Europium's ionization energy is 547 kJ/mol. The ionization energy of gadolinium is 593 kJ/mol. The ionization energy of the terbium atom is 566 kJ/mol. The ionization energy of the dysprosium atom is 573 kJ/mol.